DFT results

Within r2SCAN0, C15 ZrMo2 is found to have a shear modulus (isotropic average) of 68.8 GPa, an effective isotropic Young modulus Y of 186 GPa, an isotropic Poisson's ratio of 0.354, a second-order elastic constant C11 of 284 GPa, a second-order elastic constant C12 of 176 GPa and a second-order elastic constant C13 of 176 GPa. In experiments on it, the shear modulus is 66.1 GPa (C15 Laves, polycrystal, sample with 5% Mo, corrected for porosity, ultrasonic pulse-echo). L12 FeNi3 was studied in LAK, where its shear modulus (isotropic average) equals 98.4 GPa, its effective isotropic Young modulus Y equals 249 GPa, its isotropic Poisson's ratio equals 0.263, its second-order elastic constant C11 equals 259 GPa, its second-order elastic constant C12 equals 133 GPa and its second-order elastic constant C13 equals 133 GPa. Experimentally, it has a C11 of 250.8 GPa (rectangular parallelepiped resonance) and a C12 of 148 GPa (298 K).